Simulation summary

With DFT (r2SCAN), we obtain for Sr2PdAl2 (space group C2/c) a colour CIELAB (L*) of 80, a colour CIELAB (a*) of -3, a colour CIELAB (b*) of 8 and a colour CIELAB (C*) of 8.

With hybrid DFT (HSE06), we obtain for Na3Cu3P2 (space group R-3m) a calculated band gap of 1.00 eV.

Calculations on a Mg interstitial defect in melt-quenched amorphous Si3N4 with hybrid DFT (HSE06) (remark: this method failed its lab check in oxides; a learned potential made the glass; the carrier often lies away from the defect) yield a standard deviation over sites of the transition level above valence band (+2/+1) of 0.36 eV, a standard deviation over sites of the transition level above valence band (+1/0) of 0.50 eV and a standard deviation over sites of the transition level above valence band (+2/0) of 0.19 eV.

With r2SCAN with HSE06's shift, we obtain for melt-quenched amorphous silicon boron zirconium oxide (B/(Si+B+Zr) = 0.12, Zr/(Si+B+Zr) = 0.11) (remark: a learned potential made the glass) a calculated Tauc gap of 6.036 eV and a refractive index at 633 nm of 1.545.

With r2SCAN+rVV10, we obtain for C14H8Mn2MoN12 (space group P-1) a bulk modulus of 21 GPa.

With DFT (r2SCAN), we obtain for Zr2FeIn (space group P4/mmm) a nearest neighbours (Zr–Fe) of 2.79 Å and a nearest neighbours (Zr–In) of 3.11 Å.

With hybrid DFT (HSE06), we obtain for ZnP2O6 (zinc metaphosphate) (space group Cc) a calculated band gap of 6.89 eV.

Calculations on a rhombohedral BaSiF6(11-20)/olivine-type Ca2GeO4(101) junction with r2SCAN+rVV10 with HSE06 band edges yield a valence offset (film less substrate) of -3.45 eV and a conduction offset (film less substrate) of 1.42 eV.

Calculations on AlCrF6 (space group P-31c) with r2SCAN+U yield a mean spins with what they induce (Cr) of 3 μB.

Calculations on NiAs-type chromium monotelluride with DFT (r2SCAN) yield a mean linear thermal expansion at 300 K of 16.0 ppm/K, a fully quasi harmonic thermal expansion at 300 K of 17.6 ppm/K, an electrons part of thermal expansion of 0.1 ppm/K, a mean Gruneisen parameter at 300 K of 1.79, a thermal pressure at 300 K of 3.1 MPa/K and a zero point swelling of 0.45 % of volume. Experiment gives it a linear thermal expansion coefficient of -9.6 10⁻⁶/K (280 to 340 K, variable-temperature X-ray diffraction).

With DFT (r2SCAN), we obtain for Mg2NiSn2 (space group I41/amd) an interband ε2 (3 eV) of 12 and an interband ε2 (5 eV) of 4.5.

With DFT (r2SCAN), we obtain for BaRuIn3 (space group Pm-3m) an electrons per atom (filled shells, Ba 5p) of 5.9, a band centre from the Fermi level (filled shells, Ba 5p) of -14.41 eV, an electrons per atom (filled shells, Ru 4d) of 7.6, a band centre from the Fermi level (filled shells, Ru 4d) of -2.39 eV, an electrons per atom (filled shells, In 5s) of 1.3 and a band centre from the Fermi level (filled shells, In 5s) of -5.62 eV.

With DFT (r2SCAN), we obtain for TaNiRuCu (space group Pmmm) a states at Fermi level with spin-orbit coupling of 0.18 per eV per atom and a cohesive energy with spin-orbit coupling of 5.75 eV/atom.

Calculations on CaAu4Ge (space group Pmma) with DFT (r2SCAN) yield a mean Bader charge (Ca) of 1.46 e, a mean Bader charge (Au) of -0.46 e and a mean Bader charge (Ge) of 0.38 e.

With DFT (r2SCAN), we obtain for Ba2Ir3InSn4 (space group P-4m2) a calculated band gap of 0.00 eV.

With r2SCAN+rVV10 shifted to the HSE06 gap, we obtain for MgSb2F8 (space group C2/m) a refractive index at 589 nm (at 52° from a) of 1.63, a refractive index at 589 nm (at 34° from c) of 1.69 and a refractive index at 589 nm (along b) of 1.69.